Zn2HgMgS4 (I-42m, no. 121) by PBEsol (remark: without LO-TO splitting) -> highest zone-center phonon frequency 372 cm⁻¹
Zn2PbO4 (Fd-3m), on the lattice of Ni2PbO4 by PBEsol (remark: without LO-TO splitting) -> highest zone-center phonon frequency 640 cm⁻¹
seleninyl fluoride (SeOF2) (P1, no. 1) by PET-OMat-S+D3(BJ) (machine-learned potential) (remark: without LO-TO splitting) -> highest zone-center phonon frequency 959 cm⁻¹
GaAuMg2Sr (I4mm, no. 107) by PBEsol (remark: without LO-TO splitting) -> highest zone-center phonon frequency 258 cm⁻¹
Cd4HgSTe4 (R3m, no. 160) by PBEsol (remark: without LO-TO splitting) -> highest zone-center phonon frequency 263 cm⁻¹
strontium selenite (SrSeO3) (Pnma, no. 62) by r2SCAN (remark: without LO-TO splitting) -> highest zone-center phonon frequency 817 cm⁻¹
Ga2Ti6O (Fm-3m, no. 225) by LDA (remark: without LO-TO splitting) -> highest zone-center phonon frequency 538 cm⁻¹
AlCo3MoV3 (P-6m2, no. 187) by PET-OMat-S (machine-learned potential) (remark: without LO-TO splitting) -> highest zone-center phonon frequency 374 cm⁻¹
massicot (lead(II) oxide), under biaxial strain of -1% in the (100) plane by LDA (remark: without LO-TO splitting) -> highest zone-center phonon frequency 423 cm⁻¹
Ba2TeSe5 (Cm, no. 8) by r2SCAN+rVV10 (remark: without LO-TO splitting) -> highest zone-center phonon frequency 226 cm⁻¹
GaAuSe2 (Cc, no. 9) by r2SCAN+rVV10 (remark: without LO-TO splitting) -> highest zone-center phonon frequency 271 cm⁻¹
In3AlP2AsSb (P1, no. 1), ε = +2% along [010], all other strain components zero by MACE-MPA-0+D3(BJ) (machine-learned potential) (remark: without LO-TO splitting) -> highest zone-center phonon frequency 402 cm⁻¹
GaMn (P213, no. 198) by PET-OMat-S (machine-learned potential) (remark: without LO-TO splitting) -> highest zone-center phonon frequency 263 cm⁻¹
lithium azide (LiN3) (R-3m, no. 166) by PBEsol (remark: without LO-TO splitting) -> highest zone-center phonon frequency 2239 cm⁻¹ [experiment: LiN3 (C2/m): highest zone-centre phonon 2092 cm⁻¹ (infrared-active asymmetric azide stretch)]
Na3CrI6 (P-31c) by PET-OMat-S (machine-learned potential) (remark: without LO-TO splitting) -> highest zone-center phonon frequency 215 cm⁻¹
TaTe2H (R3m) by HSE06+D3 (remark: without LO-TO splitting) -> highest zone-center phonon frequency 1012 cm⁻¹
InBiK2Br6 (R3, no. 146) by r2SCAN+rVV10 (remark: without LO-TO splitting) -> highest zone-center phonon frequency 152 cm⁻¹
In6Au2AgNi3 (R-3, no. 148) by PBEsol (remark: without LO-TO splitting) -> highest zone-center phonon frequency 228 cm⁻¹
CuPt4Ta3 (Pmmm, no. 47) by PBEsol (remark: without LO-TO splitting) -> highest zone-center phonon frequency 188 cm⁻¹
Ta2Li2SeS3 (P3m1, no. 156) by PBEsol (remark: without LO-TO splitting) -> highest zone-center phonon frequency 452 cm⁻¹
BiMg3Sb (P21/m, no. 11) by r2SCAN+rVV10 (remark: without LO-TO splitting) -> highest zone-center phonon frequency 299 cm⁻¹
silver cobalt oxide (AgCoO2) (P63/mmc, no. 194) by r2SCAN+U (remark: without LO-TO splitting) -> highest zone-center phonon frequency 705 cm⁻¹
TaNi2B2 (I4/mmm) by PBEsol (remark: without LO-TO splitting) -> highest zone-center phonon frequency 799 cm⁻¹
SnLiRbCl6 (P312, no. 149), at p = 3 GPa by r2SCAN+D3(BJ) (remark: without LO-TO splitting) -> highest zone-center phonon frequency 348 cm⁻¹